1. LiMoF$_6$ in C2/m: r2SCAN+U magnetic moment per atom 0.1 μB/atom
2. Ag$_5$F$_6$ in C2/m: r2SCAN magnetic moment per atom 0.0 μB/atom
3. Ta$_3$BN$_2$ in Immm: r2SCAN magnetic moment per atom 0.0 μB/atom
4. BaCo$_2$O$_4$ in Pmmn: r2SCAN+U magnetic moment per atom 0.0 μB/atom
5. LiHg$_2$InTe$_4$ in I$\bar{4}$: r2SCAN+rVV10 magnetic moment per atom 0.0 μB/atom
6. SiTe$_2$ in I$\bar{4}$2d: r2SCAN magnetic moment per atom 0.0 μB/atom
7. RbCrSe2 in R-3m, spins up-up-down-down: PBEsol+SOC magnetic moment per atom 0.0 μB/atom
8. IrWO$_5$ in I4mm: LDA (remark: doubtful: a missing or small moment may come from starting with too little spin, or none) magnetic moment per atom 0.0 μB/atom
9. CsLiOsCl$_6$ in P312: r2SCAN+rVV10 magnetic moment per atom 0.2 μB/atom
10. CuInF$_6$ in R$\bar{3}$: r2SCAN magnetic moment per atom 0.0 μB/atom
11. BiCrO$_3$ in R$\bar{3}$c: WC (remark: not the ground state) magnetic moment per atom 0.6 μB/atom; vs observed: BiCrO3 (C2/c): saturation moment per atom 0.01 μB (in a saturating field, approximate weak net moment of antiferromagnet, below 120 K)
12. 3R-CuFeO$_2$: r2SCANh (remark: the magnetic order is undecided) magnetic moment per atom 0.0 μB/atom; vs observed: saturation moment per atom 1.25 μB (delafossite, rhombohedral, powder, in a saturating field, 8 K, pulsed-field magnetization)